Simulation summary

OFR2 run on LuAg2In in I4/mmm finished: V/N = 19.7 Å³/atom
r²SCAN run on Hf3Sn2CN in #11 finished: V/N = 16.9 Å³/atom
PBEsol run on CsSiS3 in #2, uniaxially strained by +1.5% along [100] finished: V/N = 27.5 Å³/atom
PBEsol run on USi3 in #221, (001) in-plane biaxial strain of +1.5% finished: V/N = 16.1 Å³/atom; vs lab value: unstrained USi3 (Pm-3m): volume = 16.36 Å³/atom (diffraction)
PET-OMat-S (machine-learned potential) run on LiLaS2 in #141 finished: V/N = 23.9 Å³/atom
r²SCAN+U run on Co2(SO4)3 in #2 finished: V/N = 12.6 Å³/atom
r²SCAN run on SrMg2As2 in I4/mmm finished: V/N = 24.4 Å³/atom
PBEsol run on hcp Al in P63/mmc, +1.6% uniaxial strain along [0001] finished: V/N = 16.4 Å³/atom; vs lab value: unstrained Al (Fm-3m): volume = 16.60 Å³/atom (diffraction)
r²SCAN+rVV10 run on SiTe2 in I41/acd, no spin finished: V/N = 34.0 Å³/atom
HSE06 run on NaMg2Cd2P3 in #166 finished: V/N = 22.2 Å³/atom
PBEsol run on BaAuSn in #194, (11-20) in-plane biaxial strain of +0.75% finished: V/N = 31.0 Å³/atom
r²SCAN+D3(BJ) run on SeO2 in #26, (010) in-plane biaxial strain of +2% finished: V/N = 14.4 Å³/atom; vs lab value: unstrained SeO2 (P42/mbc): volume = 14.65 Å³/atom (173 K, diffraction)